AgCuF$_3$ in P$\bar{1}$
functional: r²SCAN
average frequency weighted by the Ag partial VDOS: 78 cm^-1
average frequency weighted by the Cu partial VDOS: 213 cm^-1
average frequency weighted by the F partial VDOS: 255 cm^-1

ordered AuIn$_{0.5}$Ga$_{0.5}$ in P2$_1$/m
functional: r²SCAN
shear modulus μ: 15 GPa
Young modulus: 42 GPa

PtAu$_4$ in I4/m
functional: r²SCAN
plasma frequency: 7.22 eV
v$_F$,rms: 10.6 ×10⁵ m/s
ρλ: 10.2 ×10⁻¹⁶ Ω m²
minimum unscreened plasma frequency: 7.08 eV
ω$_p$,max: 7.30 eV
ρλ along the most favorable axis: 9.97 ×10⁻¹⁶ Ω m²

Na$_4$Ag$_2$BrCl$_5$ in Cmmm
functional: PET-OMat-S+D3(BJ) (machine-learned potential)
volume per atom: 22 A^3/atom

β-PbO2 in P42/mnm
functional: vdW-DF3-opt2
lowest zone-centre optic mode frequency (negative when imaginary): -45.78 cm^-1

K3TaSe4 in Pnma
functional: r²SCAN+rVV10
d$_{NN}$(Ta–Se): 2.39 Å
d$_{NN}$(K–Se): 3.20 Å

MoO3 in Pc
functional: HSE
calculated band-gap energy: 2.3 eV
experimental value: MoO3 (orthorhombic layered, Pnma): band gap = 3.0 eV

hexagonal perovskite Ba$_3$YbRu$_2$O$_9$
functional: r²SCAN
volume per atom: 14 A^3/atom
experimental value: volume = 14.31 Å³/atom (diffraction)